[DD-RSH-CAM with spin-orbit coupling] ordered Sc₁.₅In₁.₅NOF₁₀ (space group P-1): calculated band gap Eg = 8.77 eV
[r2SCAN+rVV10] TcAgRbCl₆ (space group P-31c): calculated band gap Eg = 1.50 eV
[HSE] ordered Cd₀.₂₅Zn₀.₇₅O (space group P6₃mc): calculated band gap Eg = 1.98 eV; vs experiment: Cd0.25Zn0.75O (alloy, P63mc): band gap 2.46 eV (film, near-band-edge luminescence)
[r²SCAN] Ta4Mo2C5 (space group R-3m): calculated band gap Eg = 0.00 eV
[HSE] C14H13BrN2O2S (space group P-1): calculated band gap Eg = 3.71 eV
[HSE06+D3] Ag₂TeI₆ (space group P-31m): calculated band gap Eg = 2.11 eV
[HSE] Ba₅P₃H (space group P6₃/mcm): calculated band gap Eg = 1.26 eV
[HSE] IrFeZnO₆ (space group P-31c): calculated band gap Eg = 1.22 eV
[HSE] MgZnSe2 (space group Pna21): calculated band gap Eg = 3.03 eV
[HSE] RhPbRbF₆ (space group Imma): calculated band gap Eg = 2.95 eV
[HSE] EuSHI (space group P6₃mc): calculated band gap Eg = 2.88 eV
[r2SCAN+rVV10] Bi₃AgBa₂ (space group Pmm2): calculated band gap Eg = 0.00 eV
[v2-sregTM] ZrScPSe(11-20) slab (space group R3m), film thickness 9.2 Å: calculated band gap Eg = 0.00 eV
[HSE] V₂ZrSeS₅ (space group Cm): calculated band gap Eg = 0.00 eV
[HSE] Pb2IrBiO6 (space group R-3) (remark: doubtful: a missing or small moment may come from starting with too little spin, or none): calculated band gap Eg = 0.00 eV
[HSE] Mn₃Co₃Cu₂O₁₆ (space group Cm): calculated band gap Eg = 1.43 eV
[HSE] Zr2Co2Sn (space group Cmmm), (100) surface, 5.8 Å film: calculated band gap Eg = 0.00 eV
[mTASK] chalcopyrite AgGaS2 (space group I-42d), on the r2SCAN structure: calculated band gap Eg = 2.58 eV; vs experiment: band gap 2.68 eV (chalcopyrite)
[HSE] CuxAg1−xGaTe2 (x = 0.9) (space group I-42d), disordered solid solution: calculated band gap Eg = 1.36 eV
[HSEsol] Pb4Ga4GeS12 (space group P-421c): calculated band gap Eg = 3.01 eV; vs experiment: band gap 2.35 eV (optical spectrum)
[HSE] SrZrₓRu₁₋ₓO₃ (x = 0.75) (space group Pnma), random substitutional alloy: calculated band gap Eg = 1.60 eV
[HSE] KCu(HSeO3)2Cl (space group P2/c): calculated band gap Eg = 3.69 eV
[HSE06 with spin-orbit coupling] TeSe (space group P1): calculated band gap Eg = 1.15 eV; vs experiment: Se0.5Te0.5 (alloy, P3121): optical gap 0.75 eV (approximate, nominal composition, optical absorption)
[HSE] Mn₂MgNaO₄ (space group P-1): calculated band gap Eg = 2.81 eV
[LDA] CuRuMg₂ (space group P4/mmm), +3% isotropic strain within the (110) plane: calculated band gap Eg = 0.00 eV
[MS2] CuLi₂PS₄ (space group I-42m): calculated band gap Eg = 2.00 eV
[PBEsol+DMFT] W3VSe5Te3 (space group Pm): calculated band gap Eg = 0.00 eV
[HSE] Sc₂YNa₃Se₆ (space group C2/m): calculated band gap Eg = 2.37 eV
[HSE] ZrGeSiN₄ (space group Imma), (001) in-plane biaxial strain of +1%, no out-of-plane cell relaxation: calculated band gap Eg = 1.59 eV
[OFR2] ordered Hf₀.₅Ti₀.₅As₀.₅Sb₀.₅ (space group P6₃mc): calculated band gap Eg = 0.00 eV
[HSE] anti-ReO3 tricopper nitride, -1.6% isotropic strain within the (110) plane: calculated band gap Eg = 0.74 eV; vs experiment: unstrained Cu3N (anti-ReO3, Pm-3m): optical gap 1.92 eV (UV-vis absorption)
[r2SCAN+rVV10] NbCu2CoAl2 (space group Pmma), +2% uniaxial strain along [010], other dimensions held: calculated band gap Eg = 0.00 eV